Formula; Symmetry; Case; Functional; Result; experimental value
Nb2FeSi2; No. 71; -; r²SCAN; "energy above hull 15 meV/atom; cohesive energy 5.96 eV/atom; states at Fermi level 0.49 per eV per atom; unenhanced Sommerfeld coefficient 5.70 mJ/(mol K²); density 6.90 g/cm³"; -
Y5AsSe5; C2/m; -; r²SCAN+rVV10; "energy above hull 0.0 meV/atom; cohesive energy 5.61 eV/atom; states at Fermi level 0.28 per eV per atom; unenhanced Sommerfeld coefficient 7.3 mJ/(mol K²); density 5.37 g/cm³"; -
Co2Au3In2Bi; No. 25; P = 12 GPa; PBEsol+DMFT; electronic heat capacity coefficient γ 35.192 mJ/(mol K²); -
cubic Laves phase lanthanum dialuminide (LaAl2); No. 227; -; first-order quasi-harmonic phonons in HSE06 (with r²SCAN's k-mesh correction); "mean linear thermal expansion at 300 K by HSE06 11.59 10⁻⁶/K; mean linear thermal expansion from 300 to 1000 K by HSE06 12.3 10⁻⁶/K; mean Grüneisen parameter at 300 K by HSE06 1.37; thermal pressure coefficient at 300 K by HSE06 2.39 MPa/K; Reuss bulk modulus at 300 K by HSE06 67.2 GPa; heat capacity at constant pressure at 300 K by HSE06 72.0 J/(mol K)"; bulk modulus 69 GPa, heat capacity 73.71 J/(mol K) (298 K)
Ag2Nb3TeSe6; No. 38; -; r²SCAN; "energy above hull 33 meV/atom; cohesive energy 4.29 eV/atom; states at Fermi level 0.36 per eV per atom; unenhanced Sommerfeld coefficient 10.1 mJ/(mol K²); density 6.76 g/cm³; formation energy with spin-orbit coupling -0.745 eV/atom"; -
Co2ZrAl; No. 225; -; r²SCAN+DMFT at 600 K with a fixed double counting; "magnetic ions' share of the states at the poorer edge of the gap by DMFT, taken as 0 if there is no gap or a wide band sets it 0.00 %; electronic heat capacity coefficient by DMFT 21.2 mJ/(mol K²)"; -
NiSe2; P-3m1; -; PBEsol+DMFT; electronic heat capacity coefficient γ 3.411 mJ/(mol K²); NiSe2 (Pa-3): Sommerfeld coefficient 8.49 mJ/(mol K²) (by heat capacity)
Mg4IrIn; No. 15; -; r²SCAN; "energy above hull 70 meV/atom; cohesive energy 2.95 eV/atom; states at Fermi level 0.35 per eV per atom; unenhanced Sommerfeld coefficient 4.92 mJ/(mol K²); density 5.25 g/cm³; formation energy with spin-orbit coupling -0.219 eV/atom"; -
MgRuZn4; No. 71; -; r²SCAN; "energy above hull 44 meV/atom; cohesive energy 2.47 eV/atom; states at Fermi level 0.33 per eV per atom; unenhanced Sommerfeld coefficient 4.68 mJ/(mol K²); density 7.54 g/cm³"; -
CaPtCuGe2; No. 119; -; r²SCAN; "energy above hull 27 meV/atom; cohesive energy 4.49 eV/atom; states at Fermi level 0.42 per eV per atom; unenhanced Sommerfeld coefficient 4.95 mJ/(mol K²); density 8.13 g/cm³; formation energy with spin-orbit coupling -0.593 eV/atom"; -
OsSb2; Pnnm; element: Sb; r²SCAN+rVV10, harmonic, at constant volume; harmonic heat capacity at 298 K by r2SCAN 71.1 J/(mol K); -
NaCoPO4; P21/c; -; r²SCAN+U; "vibrational entropy (50 K) 12.6 J/(mol K); vibrational entropy (100 K) 40.6 J/(mol K); vibrational entropy (200 K) 94.5 J/(mol K); vibrational entropy (298 K) 138.6 J/(mol K); vibrational entropy (600 K) 235.9 J/(mol K); vibrational entropy (1000 K) 317.8 J/(mol K)"; -
ZrTi2C3; P-3m1; -; r²SCAN; "energy above hull 61 meV/atom; cohesive energy 7.24 eV/atom; states at Fermi level 0.13 per eV per atom; unenhanced Sommerfeld coefficient 1.92 mJ/(mol K²); density 5.55 g/cm³"; -
Nb4NiGe; No. 97; -; r²SCAN, quasi-harmonic to first order, at constant pressure, with the electrons' part, if any; heat capacity at constant pressure at 300 K by r2SCAN 144.6 J/(mol K); -
Ba5Nb4O15; No. 164; -; r²SCAN; "vibrational entropy (50 K) 48 J/(mol K); vibrational entropy (100 K) 168 J/(mol K); vibrational entropy (200 K) 394 J/(mol K); vibrational entropy (298 K) 571 J/(mol K); vibrational entropy (600 K) 941 J/(mol K); vibrational entropy (1000 K) 1236 J/(mol K)"; -
Ca2Sc3Ge4; No. 62; -; r²SCAN; "energy above hull 0.0 meV/atom; cohesive energy 4.41 eV/atom; states at Fermi level 0.47 per eV per atom; unenhanced Sommerfeld coefficient 9.90 mJ/(mol K²); density 4.30 g/cm³"; -
TaRuAs; No. 216; -; GGA-PBEsol; "lowest optical phonon at the zone centre (negative if imaginary) 180.6 cm⁻¹; mean linear thermal expansion coefficient at 300 K 5.628 10⁻⁶/K; mean Grüneisen parameter at 300 K 1.584; heat capacity at constant pressure at 300 K 70.29 J/(mol K); entropy at 298.15 K 90.96 J/(mol K); birefringence (extraordinary less ordinary index) 0.000"; -
high-barium disilicate (BaSi2O5); -; -; r²SCAN; "vibrational entropy (50 K) 16.8 J/(mol K); vibrational entropy (100 K) 47.2 J/(mol K); vibrational entropy (200 K) 104.8 J/(mol K); vibrational entropy (298 K) 152.0 J/(mol K); vibrational entropy (600 K) 259.2 J/(mol K); vibrational entropy (1000 K) 352.8 J/(mol K)"; BaSi2O5 (Pnma): standard entropy 36.6 cal/(mol K) (298 K)
Sc3Ni4Zn2; No. 12; -; r²SCAN; "energy above hull 72 meV/atom; cohesive energy 4.15 eV/atom; states at Fermi level 0.59 per eV per atom; unenhanced Sommerfeld coefficient 12.60 mJ/(mol K²); density 6.05 g/cm³"; -
Sr7Bi3O2; No. 139; -; r²SCAN+rVV10; "energy above hull 54 meV/atom; cohesive energy 3.97 eV/atom; states at Fermi level 0.32 per eV per atom; unenhanced Sommerfeld coefficient 9.0 mJ/(mol K²); density 5.94 g/cm³; formation energy with spin-orbit coupling -1.702 eV/atom"; -
HfAl7; No. 225; -; r²SCAN; "energy above hull 72 meV/atom; cohesive energy 4.09 eV/atom; states at Fermi level 0.50 per eV per atom; unenhanced Sommerfeld coefficient 9.52 mJ/(mol K²); density 4.59 g/cm³; formation energy with spin-orbit coupling -0.148 eV/atom"; -
CaCoC; No. 2; -; r²SCAN; "energy above hull 94 meV/atom; cohesive energy 4.87 eV/atom; states at Fermi level 0.53 per eV per atom; unenhanced Sommerfeld coefficient 3.78 mJ/(mol K²); density 3.96 g/cm³"; -
Li3GdSb2; P-3m1; -; r²SCAN; "vibrational entropy (50 K) 23.4 J/(mol K); vibrational entropy (100 K) 68.4 J/(mol K); vibrational entropy (200 K) 141.0 J/(mol K); vibrational entropy (298 K) 192.6 J/(mol K); vibrational entropy (600 K) 292.2 J/(mol K); vibrational entropy (1000 K) 367.2 J/(mol K)"; -
scandium oxybromide (ScOBr); No. 59; -; r²SCAN+rVV10; "vibrational entropy (50 K) 10.2 J/(mol K); vibrational entropy (100 K) 26.4 J/(mol K); vibrational entropy (200 K) 56.1 J/(mol K); vibrational entropy (298 K) 79.2 J/(mol K); vibrational entropy (600 K) 126.6 J/(mol K); vibrational entropy (1000 K) 163.5 J/(mol K)"; -
RuCoAl; No. 63; ε_biax = -0.8% in the (001) plane; PBEsol+DMFT; electronic heat capacity coefficient γ 40.50 mJ/(mol K²); -
Ca2ScZrBi4; P2/m; -; r²SCAN+rVV10; "energy above hull 16 meV/atom; cohesive energy 3.90 eV/atom; states at Fermi level 0.26 per eV per atom; unenhanced Sommerfeld coefficient 4.96 mJ/(mol K²); density 7.33 g/cm³; formation energy with spin-orbit coupling -0.807 eV/atom"; -
CuAu14Zn; No. 38; -; r²SCAN; "energy above hull 20 meV/atom; cohesive energy 3.36 eV/atom; states at Fermi level 0.26 per eV per atom; unenhanced Sommerfeld coefficient 9.9 mJ/(mol K²); density 17.59 g/cm³; formation energy with spin-orbit coupling -0.029 eV/atom"; -
(100) MgNiP surface; No. 129; t_film = 9.4 Å; PBEsol+DMFT; electronic heat capacity coefficient γ 5.454 mJ/(mol K²); -
WMn2Si; Fm-3m; -; r²SCAN; "lowest optical phonon at the zone centre (negative if imaginary) 202.3 cm⁻¹; mean linear thermal expansion coefficient at 300 K 6.029 10⁻⁶/K; mean Grüneisen parameter at 300 K 1.786; heat capacity at constant pressure at 300 K 88.16 J/(mol K); entropy at 298.15 K 90.12 J/(mol K)"; -
V11Ga; No. 71; -; r²SCAN; "energy above hull 13 meV/atom; cohesive energy 4.60 eV/atom; states at Fermi level 1.19 per eV per atom; unenhanced Sommerfeld coefficient 33.6 mJ/(mol K²); density 6.42 g/cm³"; -
NiInZrS3; P-1; -; r²SCAN; "energy above hull 80 meV/atom; cohesive energy 4.69 eV/atom; states at Fermi level 0.20 per eV per atom; unenhanced Sommerfeld coefficient 2.82 mJ/(mol K²); density 4.80 g/cm³"; -
TaMo2Se6; C2/m; -; r²SCAN+rVV10; "energy above hull 97 meV/atom; cohesive energy 4.78 eV/atom; states at Fermi level 0.15 per eV per atom; unenhanced Sommerfeld coefficient 3.24 mJ/(mol K²); density 7.12 g/cm³; formation energy with spin-orbit coupling -0.721 eV/atom"; -